[GGA-PBEsol] MoFe2B4 in Immm, orthorhombic, biaxial ε∥ = -2%, (001) plane: average volume per atom = 7.9 Å3/atom; vs measured: unstrained MoFe2B4 (Immm): volume = 8.47 Å³/atom (diffraction)